Computed values

[r2SCAN] monoclinic FeNbSi (P2_1/m, no. 11): net spin moment = 0.00 μB/atom
[r2SCAN] cubic boron arsenide (F-43m, no. 216), interstitial H atom paired with an As vacancy defect (remark: v_As–H_i(0) can rearrange into a lower defect; v_As–H_i(-1) can rearrange into a lower defect; v_As–H_i can rearrange into a lower defect): (0/-) level relative to the valence band maximum = 0.62 eV
[r2SCAN] cubic CdO (cadmium oxide) (Fm-3m, no. 225), -1.5% (110) biaxial strain (remark: without LO-TO splitting): highest-frequency Γ mode without LO–TO splitting = 305 cm-1 [lab value: unstrained CdO (rocksalt, Fm-3m): highest zone-centre phonon 262 cm⁻¹ (infrared measurements)]
[r2SCAN+rVV10] LiBaNpTe3 (Cmcm): occupied Te 5s band center relative to the valence band maximum = -10.56 eV, number of electrons in occupied 5p states per Te atom = 4.9, occupied Te 5p band center relative to the valence band maximum = -2.20 eV
[r2SCAN] cubic Al7Sc (Fm-3m, no. 225): interband contribution to ε_2 at 0.5 eV = 136, interband contribution to ε_2 at 0.75 eV = 59, interband contribution to ε_2 at 1 eV = 42, interband contribution to ε_2 at 1.25 eV = 46, interband contribution to ε_2 at 1.5 eV = 42, interband contribution to ε_2 at 2 eV = 31
[HSE06] monoclinic Au3PoO6 (C2/m, no. 12): calculated E_g (direct) = 1.12 eV
[MACE-MPA-0+D3(BJ) (machine-learned potential)] GeI3 (R-3): mean atomic volume = 41.2 Å^3/atom
[r2SCAN + SOC] tetragonal Rh3CoFe4 (P4/mmm, no. 123): total spin magnetisation (μ₀M_spin) = 2.03 T
[r2SCAN] AuCu3-type Pd3Mg: reflectance (λ = 450 nm) = 60 %, reflectance (λ = 550 nm) = 59 %, reflectance (λ = 633 nm) = 57 %, reflectance (λ = 650 nm) = 58 %
[r2SCAN] orthorhombic MgWO4 (magnesium tungstate) (Pbcn, no. 60): ω_LO,max = 894 cm-1
[r2SCAN] triclinic AgRuLa3 (P-1, no. 2): orbital-resolved DOS at E_F for La 5d (eV⁻¹ per La atom) = 0.86, orbital-resolved DOS at E_F for La 4f (eV⁻¹ per La atom) = 0.072, orbital-resolved DOS at E_F for Ru 4d (eV⁻¹ per Ru atom) = 0.24, orbital-resolved DOS at E_F for Ag 4d (eV⁻¹ per Ag atom) = 0.045
[r2SCAN with HSE06 band edges] zircon (ZrSiO4), interstitial Si, Δμ at the growth limit of lowest defect ΔH_f: energy of formation for net charge -2 with the electron chemical potential at the VBM = 18.23 eV, energy of formation for net charge -3 with the electron chemical potential at the VBM = 24.32 eV, energy of formation for net charge -4 with the electron chemical potential at the VBM = 30.10 eV
[r2SCAN] rhombohedral Ga2Au2Mg2Ca (R-3m, no. 166): N(E_F) with SOC = 0.36 per eV per atom
[r2SCAN + SOC] rhombohedral TiSc2CaO6 (R3, no. 146), electrons (remark: The electrons are so heavy that they may hop rather than move in bands, which the calculation assumes): Seebeck coefficient at 900 K and a carrier concentration of 1e+18 cm⁻³ = -909 μV/K, Seebeck coefficient at 900 K and a carrier concentration of 1e+19 cm⁻³ = -710 μV/K, Seebeck coefficient at 900 K and a carrier concentration of 1e+20 cm⁻³ = -512 μV/K, Seebeck coefficient at 900 K and a carrier concentration of 1e+21 cm⁻³ = -312 μV/K
[r2SCAN+rVV10] C18H17NO2S (P21): V_zz(N) = -7.75 ×10²¹ V/m², electric field gradient asymmetry η at the nitrogen nucleus = 0.31, N quadrupolar coupling magnitude = 3.83 MHz, highest nuclear quadrupole resonance frequency of nitrogen = 3.17 MHz, V_zz(S) = -27.1 ×10²¹ V/m², electric field gradient asymmetry η at the sulfur nucleus = 0.60
[r2SCAN] Sc4Ni2Pd (R-3m): elastic tensor component C11 = 139 GPa, elastic tensor component C12 = 75.2 GPa, elastic tensor component C13 = 71.3 GPa, elastic tensor component C33 = 130 GPa, elastic tensor component C44 = 52.6 GPa, elastic tensor component C14 = 15.8 GPa
[r2SCAN] hexagonal TaAuS2 (P6_3/mmc, no. 194): volume-specific absorption cross-section σ_abs/V of a small sphere in H₂O (400–700 nm) = 11 μm²/μm³, volume-specific absorption cross-section σ_abs/V of a small sphere in H₂O (700–1350 nm) = 2.7 μm²/μm³
[HSE06] spinel CdYb2Se4: calculated energy band gap = 1.44 eV
[HSE06 with spin-orbit coupling where it matters, averaged at 300 K, over all directions] monoclinic BeP2 (beryllium diphosphide) (C2/c, no. 15): avg. m_h* at the HSE06 level = 0.43 m_0
[r2SCAN+rVV10] orthorhombic BaP4Te2 (Pnma, no. 62): root mean square displacement (RMSD) of Te along the crystallographic a axis at 298 K = 0.112 Å, r.m.s. amplitude of vibration of tellurium parallel to the b axis at 298 K = 0.115 Å, rms thermal displacement of Te atoms parallel to c at 298 K = 0.124 Å
[r2SCAN] orthorhombic In2ZnPt2PdZr3 (Amm2, no. 38): N(E_F) with SOC = 0.28 per eV per atom
[r2SCAN] cubic AlV4Se8 (F-43m, no. 216), (001) surface plane, 15.1 Å thick film: largest local spin magnetic moment μ_spin = 1.868 Bohr magnetons
[r2SCAN with HSE06's shift] amorphous (ZnO)0.602(Ga2O3)0.139(ZrO2)0.193(Al2O3)0.066 (remark: a learned potential made the glass): real part of the refractive index at 633 nm = 1.944
[Boltzmann equation in r2SCAN] tetragonal BeSiS3 (P4_2/mnm, no. 136), temperature: 300: average phonon linewidth-to-frequency ratio at 300 K from the Boltzmann transport equation with r2SCAN = 0.54 %, off-diagonal fraction κ_OD/κ_L at 300 K (BTE, r2SCAN) = 1.50 %